DFT results

- La4YBi5 (I4/m): r²SCAN+rVV10 energy above the convex hull 11 meV/atom, cohesive energy 4.66 eV atom⁻¹, Fermi-level density of states 0.09 per eV per atom, Sommerfeld parameter γ from the bare DOS at EF 2.1 mJ/(mol K²), density 7.94 g/cm^3, formation energy E_f calculated with spin–orbit coupling (SOC) -1.251 eV atom⁻¹
- ScCo2B2 (I4/mmm): r2SCAN energy above the convex hull 0.0 meV/atom, cohesive energy 5.73 eV atom⁻¹, Fermi-level density of states 0.36 per eV per atom, Sommerfeld parameter γ from the bare DOS at EF 4.25 mJ/(mol K²), density 6.07 g/cm^3
- LaPd4Si12 (Im-3): r2SCAN energy above the convex hull 166 meV/atom, cohesive energy 4.73 eV atom⁻¹, Fermi-level density of states 0.51 per eV per atom, Sommerfeld parameter γ from the bare DOS at EF 20.4 mJ/(mol K²), density 5.10 g/cm^3
- TiCrPt6 (P4/mmm): r2SCAN energy above the convex hull 0.0 meV/atom, cohesive energy 5.93 eV atom⁻¹, Fermi-level density of states 0.83 per eV per atom, Sommerfeld parameter γ from the bare DOS at EF 15.60 mJ/(mol K²), density 17.62 g/cm^3, formation energy E_f calculated with spin–orbit coupling (SOC) -0.626 eV atom⁻¹
- Tl2Cu2PuTe4 (C2/m): r²SCAN+rVV10 energy above the convex hull 13 meV/atom, cohesive energy 3.52 eV atom⁻¹, Fermi-level density of states 0.22 per eV per atom, Sommerfeld parameter γ from the bare DOS at EF 4.77 mJ/(mol K²), density 8.22 g/cm^3, formation energy E_f calculated with spin–orbit coupling (SOC) -0.522 eV atom⁻¹
- Y2PtSi2 (C2/m): r2SCAN energy above the convex hull 15 meV/atom, cohesive energy 5.77 eV atom⁻¹, Fermi-level density of states 0.49 per eV per atom, Sommerfeld parameter γ from the bare DOS at EF 5.75 mJ/(mol K²), density 7.13 g/cm^3, formation energy E_f calculated with spin–orbit coupling (SOC) -1.116 eV atom⁻¹
- hexagonal TmH3 (P-3c1): r2SCAN energy above the convex hull 0.0 meV/atom, Fermi-level density of states 0.007 per eV per atom, Sommerfeld parameter γ from the bare DOS at EF 0.064 mJ/(mol K²), density 8.05 g/cm^3; vs experiment: TmH3 (hexagonal, P-3c1): density 7.84 g/cm³
- Yb4Ge3Si (Pmm2): r2SCAN energy above the convex hull 5 meV/atom, cohesive energy 3.85 eV atom⁻¹, Fermi-level density of states 0.93 per eV per atom, Sommerfeld parameter γ from the bare DOS at EF 17.60 mJ/(mol K²), density 8.59 g/cm^3, formation energy E_f calculated with spin–orbit coupling (SOC) -0.811 eV atom⁻¹
- Cu2Au8Ge (Immm): r2SCAN energy above the convex hull 83 meV/atom, cohesive energy 3.49 eV atom⁻¹, Fermi-level density of states 0.32 per eV per atom, Sommerfeld parameter γ from the bare DOS at EF 8.4 mJ/(mol K²), density 15.89 g/cm^3, formation energy E_f calculated with spin–orbit coupling (SOC) 0.056 eV atom⁻¹
- V4Cr3Co (Pmmm): r2SCAN energy above the convex hull 46 meV/atom, cohesive energy 4.27 eV atom⁻¹, Fermi-level density of states 0.49 per eV per atom, Sommerfeld parameter γ from the bare DOS at EF 9.28 mJ/(mol K²), density 6.98 g/cm^3
- Ba2In4GaGe3 (P-4m2): r2SCAN energy above the convex hull 67 meV/atom, cohesive energy 3.22 eV atom⁻¹, Fermi-level density of states 0.26 per eV per atom, Sommerfeld parameter γ from the bare DOS at EF 6.1 mJ/(mol K²), density 6.27 g/cm^3
- Pd4TlSb2As (Imm2): r2SCAN energy above the convex hull 12 meV/atom, cohesive energy 3.68 eV atom⁻¹, Fermi-level density of states 0.39 per eV per atom, Sommerfeld parameter γ from the bare DOS at EF 7.28 mJ/(mol K²), density 9.92 g/cm^3, formation energy E_f calculated with spin–orbit coupling (SOC) -0.367 eV atom⁻¹
- Ca5Pd6Sn (Immm): r2SCAN energy above the convex hull 85 meV/atom, cohesive energy 3.85 eV atom⁻¹, Fermi-level density of states 0.37 per eV per atom, Sommerfeld parameter γ from the bare DOS at EF 10.4 mJ/(mol K²), density 6.39 g/cm^3, formation energy E_f calculated with spin–orbit coupling (SOC) -0.651 eV atom⁻¹
- Zr2Ti3S2 (C2/m): r2SCAN energy above the convex hull 67 meV/atom, cohesive energy 5.51 eV atom⁻¹, Fermi-level density of states 0.55 per eV per atom, Sommerfeld parameter γ from the bare DOS at EF 9.10 mJ/(mol K²), density 5.64 g/cm^3
- Ca2Ni6P5 (I4/mmm): r2SCAN energy above the convex hull 16 meV/atom, cohesive energy 4.59 eV atom⁻¹, Fermi-level density of states 0.53 per eV per atom, Sommerfeld parameter γ from the bare DOS at EF 16.1 mJ/(mol K²), density 5.56 g/cm^3
- Ba3Pd2As3 (Cmcm): r²SCAN+rVV10 energy above the convex hull 28 meV/atom, cohesive energy 4.20 eV atom⁻¹, Fermi-level density of states 0.27 per eV per atom, Sommerfeld parameter γ from the bare DOS at EF 5.20 mJ/(mol K²), density 6.52 g/cm^3
- V6SnAs (Pm-3): r2SCAN energy above the convex hull 38 meV/atom, cohesive energy 4.57 eV atom⁻¹, Fermi-level density of states 0.79 per eV per atom, Sommerfeld parameter γ from the bare DOS at EF 14.88 mJ/(mol K²), density 7.39 g/cm^3, formation energy E_f calculated with spin–orbit coupling (SOC) -0.299 eV atom⁻¹
- MgRhIrGa (F-43m): r2SCAN energy above the convex hull 2 meV/atom, cohesive energy 4.90 eV atom⁻¹, Fermi-level density of states 0.25 per eV per atom, Sommerfeld parameter γ from the bare DOS at EF 2.36 mJ/(mol K²), density 11.57 g/cm^3, formation energy E_f calculated with spin–orbit coupling (SOC) -0.608 eV atom⁻¹
- Zr6SnN (R-3): r2SCAN energy above the convex hull 51 meV/atom, cohesive energy 5.95 eV atom⁻¹, Fermi-level density of states 0.51 per eV per atom, Sommerfeld parameter γ from the bare DOS at EF 9.68 mJ/(mol K²), density 6.86 g/cm^3, formation energy E_f calculated with spin–orbit coupling (SOC) -0.680 eV atom⁻¹
- Pd4AgSe (P21/m): r2SCAN energy above the convex hull 47 meV/atom, cohesive energy 3.75 eV atom⁻¹, Fermi-level density of states 0.72 per eV per atom, Sommerfeld parameter γ from the bare DOS at EF 10.14 mJ/(mol K²), density 10.16 g/cm^3
- Ni7Pt4 (P-1): r2SCAN energy above the convex hull 31 meV/atom, cohesive energy 5.10 eV atom⁻¹, Fermi-level density of states 0.93 per eV per atom, Sommerfeld parameter γ from the bare DOS at EF 24.0 mJ/(mol K²), density 14.3 g/cm^3, formation energy E_f calculated with spin–orbit coupling (SOC) -0.075 eV atom⁻¹
- LaAlGe (P63/mmc): r2SCAN energy above the convex hull 21 meV/atom, cohesive energy 4.58 eV atom⁻¹, Fermi-level density of states 0.25 per eV per atom, Sommerfeld parameter γ from the bare DOS at EF 1.77 mJ/(mol K²), density 5.57 g/cm^3; vs experiment: LaAlGe (I41md): Sommerfeld coefficient 0.93 mJ/(mol K²) (below 10 K, from the heat capacity, on a single crystal)
- Pd9Au2Bi4 (P-3m1): r2SCAN energy above the convex hull 58 meV/atom, cohesive energy 3.70 eV atom⁻¹, Fermi-level density of states 0.31 per eV per atom, Sommerfeld parameter γ from the bare DOS at EF 10.9 mJ/(mol K²), density 13.19 g/cm^3, formation energy E_f calculated with spin–orbit coupling (SOC) -0.116 eV atom⁻¹
- Ti2Pt3Cu4 (C2/m): r2SCAN energy above the convex hull 56 meV/atom, cohesive energy 5.20 eV atom⁻¹, Fermi-level density of states 0.40 per eV per atom, Sommerfeld parameter γ from the bare DOS at EF 8.55 mJ/(mol K²), density 12.62 g/cm^3, formation energy E_f calculated with spin–orbit coupling (SOC) -0.527 eV atom⁻¹